{"formula": "Ti(TeO₃)₂", "sg": "No. 143", "xc": "r2SCAN+rVV10", "volume [Å³ per atom]": 13.7}
{"formula": "WPBr", "sg": "No. 160", "case": "free-standing 2D crystal, N = 2 layers", "xc": "PET-OMAD-S+D3(BJ) (machine-learned potential)", "cleavage energy Ecl [J/m^2]": 1.05}
{"formula": "Na₂TaSbO₆", "sg": "No. 11", "xc": "r²SCAN", "remark": "without LO-TO splitting", "ω_max(Γ) [1/cm]": 920}
{"formula": "cubic sodium antimonide", "sg": "No. 225", "xc": "PBE+SOC", "average electron effective mass [m_0]": 0.05}
{"formula": "Ce₂Mo₃O₁₀", "sg": "No. 139", "xc": "r2SCAN+U", "volume [Å³ per atom]": 12.9}
{"formula": "Ba₂P₂S₆ (barium hexathiohypodiphosphate)", "sg": "No. 14", "xc": "r2SCAN+rVV10", "density [g/cm^3]": 3.44, "ΔE vs. competing phases [meV atom⁻¹]": -64, "cohesive energy [eV per atom]": 4.40}
{"formula": "FeCo₃NiAl₃", "sg": "No. 166", "case": "double counting: fixed, kelvin: 600", "xc": "PBEsol+DMFT at 600 K with a fixed double counting", "magnetic-ion contribution to the states at the poorer edge of the DMFT gap (0 if there is no gap or a wide band sets it) [%]": 0.0}
{"formula": "Rb₃V₅O₁₄", "sg": "No. 157", "xc": "r²SCAN", "clamped-ion dielectric permittivity ε(∞)": 4.17}
{"formula": "Fe2C", "sg": "Pnnm", "xc": "GGA-PBE", "bulk elastic modulus [GPa]": 226}
{"formula": "CuGaS₂:Zn ([Zn] = 10^18 cm⁻³, growth temperature 900 °C, anion share 1, Cu share 1)", "xc": "VASP (PBEsol)", "remark": "in holes, at the solubility limit", "base-10 logarithm of the doping limit per cm³": 20.97}
{"formula": "LuSbF₆", "sg": "No. 11", "xc": "GGA-PBE", "density [g/cm^3]": 6.26, "ΔE vs. competing phases [meV atom⁻¹]": 50, "cohesive energy [eV per atom]": 4.85}
{"formula": "perovskite YGaO₃", "sg": "No. 62", "xc": "r²SCAN", "density [g/cm^3]": 6.25, "ΔE vs. competing phases [meV atom⁻¹]": 31, "cohesive energy [eV per atom]": 6.10}
{"formula": "K₂O (dipotassium oxide)", "sg": "No. 85", "case": "spin polarization neglected", "expt.": "K2O (Fm-3m): volume 22.22 Å³/atom (diffraction)", "xc": "r²SCAN", "volume [Å³ per atom]": 21.4}
{"formula": "LiGa(CN)4", "sg": "P-43m", "xc": "the Bethe-Salpeter equation (on r2SCAN's bands)", "Eb^BSE (lowest singlet exciton) [eV]": 4.370, "energy separation from S1 to the first bright excitonic state [meV]": 577, "total oscillator strength of the lowest bright exciton [per nm³]": 0.20, "f_osc (first bright exciton, optimal polarization) [per nm³]": 0.2, "singlet-triplet splitting of the lowest excitons [meV]": 1412.9}
{"formula": "TiSiC₂", "sg": "No. 115", "xc": "GGA-PBE", "computed Eg [eV]": 0.45}
{"formula": "FePdH", "sg": "No. 160", "xc": "r²SCAN", "E_f [eV per atom]": 0.03}
{"formula": "zinc blende ZnSe", "sg": "No. 216", "case": "biaxially strained by +2% in the (111) plane", "expt.": "unstrained ZnSe (F-43m): volume 22.76 Å³/atom (diffraction)", "xc": "GGA-PBE", "volume [Å³ per atom]": 24.3}
{"formula": "Cs₂LiGaF₆", "sg": "No. 160", "xc": "r²SCAN", "net magnetic moment μ [μ_B/atom]": 0.00}
{"formula": "La₂ReO₆", "sg": "No. 14", "xc": "GGA-PBEsol", "E_f [eV per atom]": -2.72}
{"formula": "Y3CF5", "sg": "P-62m", "xc": "mBJ", "computed Eg [eV]": 2.18}
{"formula": "CsIF", "sg": "No. 139", "xc": "r²SCAN", "electronic contribution to the dielectric constant from r2SCAN": 3.06}
{"formula": "Ca₂CoGaO₅", "sg": "No. 1", "xc": "r2SCAN+U", "max. atomic moment [μ_B]": 2.85, "saturation magnetization [T]": 0.00, "energetic preference for ferromagnetism over the lowest-lying alternative ordering [meV per magnetic atom]": -4}
{"formula": "HgIrF₆", "sg": "No. 148", "xc": "r²SCAN", "volume [Å³ per atom]": 14.3}
{"formula": "CuAu-ordered GaP₀.₅As₀.₅", "xc": "PET-OMAD-S (machine-learned potential)", "GH [GPa]": 40.54, "aggregate Young's modulus Y (VRH) [GPa]": 102.3, "second-order elastic constant C11 [GPa]": 134.0, "second-order elastic constant C12 [GPa]": 27.92, "second-order elastic constant C13 [GPa]": 53.08, "second-order elastic constant C33 [GPa]": 106.5}